Computed values

At the r2SCAN level, Ca$_{2}$PdCu (space group P2$_{1}$/m) shows a formation energy relative to the convex hull of 8 meV atom⁻¹, a cohesive energy of 3.47 eV atom⁻¹, a DOS(E$_{F}$) of 0.37 per eV per atom, a Sommerfeld constant without mass enhancement of 3.48 mJ/(mol K²) and a D$_{calc}$ of 4.42 g/cm3.
According to r2SCAN, PrFe2Ga8 (space group Pbam) has a formation energy relative to the convex hull of 25 meV atom⁻¹, a DOS(E$_{F}$) of 0.23 per eV per atom, a Sommerfeld constant without mass enhancement of 5.8 mJ/(mol K²), a D$_{calc}$ of 7.41 g/cm3 and a total magnetization excluding 4f moments of 0.00 μB per formula unit.
According to r2SCAN, Ce2MnScS6 (space group R3) has a formation energy relative to the convex hull of 90 meV atom⁻¹, a cohesive energy of 5.22 eV atom⁻¹, a DOS(E$_{F}$) of 1.10 per eV per atom, a Sommerfeld constant without mass enhancement of 26.0 mJ/(mol K²) and a D$_{calc}$ of 4.05 g/cm3.
At the r²SCAN+rVV10 level, YbUTe4 (space group Imm2) shows a formation energy relative to the convex hull of 28 meV atom⁻¹, a cohesive energy of 4.20 eV atom⁻¹, a DOS(E$_{F}$) of 0.88 per eV per atom, a Sommerfeld constant without mass enhancement of 12.48 mJ/(mol K²), a D$_{calc}$ of 8.39 g/cm3 and a DFT+SOC formation energy of -1.159 eV atom⁻¹.
According to r²SCAN+U, Ba$_{2}$Ti$_{2}$O$_{5}$ (space group Imma) has a formation energy relative to the convex hull of 48 meV atom⁻¹, a DOS(E$_{F}$) of 0.08 per eV per atom, a Sommerfeld constant without mass enhancement of 1.62 mJ/(mol K²) and a D$_{calc}$ of 5.54 g/cm3.
At the r2SCAN level, Mg$_{4}$PdPt$_{15}$ (space group P4/mmm) shows a formation energy relative to the convex hull of 0.0 meV atom⁻¹, a cohesive energy of 5.32 eV atom⁻¹, a DOS(E$_{F}$) of 0.84 per eV per atom, a Sommerfeld constant without mass enhancement of 39.4 mJ/(mol K²), a D$_{calc}$ of 17.16 g/cm3 and a DFT+SOC formation energy of -0.492 eV atom⁻¹.
According to r2SCAN, PtAuZn (space group P2/m) has a formation energy relative to the convex hull of 83 meV atom⁻¹, a cohesive energy of 3.86 eV atom⁻¹, a DOS(E$_{F}$) of 0.22 per eV per atom, a Sommerfeld constant without mass enhancement of 1.59 mJ/(mol K²), a D$_{calc}$ of 16.45 g/cm3 and a DFT+SOC formation energy of -0.323 eV atom⁻¹.
According to r²SCAN+rVV10, monoclinic MoTe$_{2}$ has a formation energy relative to the convex hull of 15 meV atom⁻¹, a cohesive energy of 3.96 eV atom⁻¹, a DOS(E$_{F}$) of 0.21 per eV per atom, a Sommerfeld constant without mass enhancement of 1.50 mJ/(mol K²), a D$_{calc}$ of 7.46 g/cm3 and a DFT+SOC formation energy of -0.287 eV atom⁻¹. In experiments on MoTe2 (P21/m), the density is 7.67 g/cm³ (β, monoclinic) and the formation enthalpy is -84 kJ/mol (powder, 298.15 K, quoted from O'Hare and Hope). In experiments on MoTe2 (P63/mmc), the cohesive energy is 4.05 eV per atom (heats of formation).
According to r2SCAN, Nb$_{2}$VRh$_{5}$ (space group Pbam) has a formation energy relative to the convex hull of 11 meV atom⁻¹, a cohesive energy of 6.11 eV atom⁻¹, a DOS(E$_{F}$) of 0.50 per eV per atom, a Sommerfeld constant without mass enhancement of 9.44 mJ/(mol K²) and a D$_{calc}$ of 10.66 g/cm3.
According to r²SCAN+rVV10, ordered YSb$_{0.25}$As$_{0.5}$P$_{0.25}$ (space group P2/m) has a formation energy relative to the convex hull of 42 meV atom⁻¹, a cohesive energy of 5.43 eV atom⁻¹, a DOS(E$_{F}$) of 0.09 per eV per atom, a Sommerfeld constant without mass enhancement of 0.40 mJ/(mol K²), a D$_{calc}$ of 5.41 g/cm3 and a DFT+SOC formation energy of -1.697 eV atom⁻¹.
According to r2SCAN, Y$_{2}$Cu$_{3}$Si (space group Pmm2) has a formation energy relative to the convex hull of 47 meV atom⁻¹, a cohesive energy of 4.54 eV atom⁻¹, a DOS(E$_{F}$) of 0.58 per eV per atom, a Sommerfeld constant without mass enhancement of 8.16 mJ/(mol K²) and a D$_{calc}$ of 5.97 g/cm3.
At the r2SCAN level, cementite (Fe$_{3}$C) shows a formation energy relative to the convex hull of 157 meV atom⁻¹, a cohesive energy of 5.25 eV atom⁻¹, a DOS(E$_{F}$) of 0.59 per eV per atom, a Sommerfeld constant without mass enhancement of 5.52 mJ/(mol K²) and a D$_{calc}$ of 7.75 g/cm3. Measurements on it find a Sommerfeld coefficient of 6.24 mJ/(mol K²) and a density of 7.68 g/cm³ (cohenite (cementite), calculated from cell, X-ray).
At the r²SCAN+rVV10 level, Sb3Te2S8 (space group C2/m) shows a formation energy relative to the convex hull of 124 meV atom⁻¹, a cohesive energy of 2.98 eV atom⁻¹, a DOS(E$_{F}$) of 0.16 per eV per atom, a Sommerfeld constant without mass enhancement of 4.9 mJ/(mol K²), a D$_{calc}$ of 4.22 g/cm3 and a DFT+SOC formation energy of -0.051 eV atom⁻¹.
According to r2SCAN, NiPtAu2 (space group P4mm) has a formation energy relative to the convex hull of 69 meV atom⁻¹, a cohesive energy of 4.29 eV atom⁻¹, a DOS(E$_{F}$) of 0.70 per eV per atom, a Sommerfeld constant without mass enhancement of 6.56 mJ/(mol K²), a D$_{calc}$ of 17.57 g/cm3 and a DFT+SOC formation energy of 0.000 eV atom⁻¹.
According to r2SCAN, Sc2MgZr5 (space group Amm2) has a formation energy relative to the convex hull of 83 meV atom⁻¹, a cohesive energy of 4.72 eV atom⁻¹, a DOS(E$_{F}$) of 1.22 per eV per atom, a Sommerfeld constant without mass enhancement of 22.88 mJ/(mol K²) and a D$_{calc}$ of 5.05 g/cm3.
According to r2SCAN, CaY$_{3}$Mn$_{4}$Si$_{4}$ (space group P4mm) has a formation energy relative to the convex hull of 22 meV atom⁻¹, a cohesive energy of 4.45 eV atom⁻¹, a DOS(E$_{F}$) of 0.52 per eV per atom, a Sommerfeld constant without mass enhancement of 14.8 mJ/(mol K²) and a D$_{calc}$ of 4.51 g/cm3.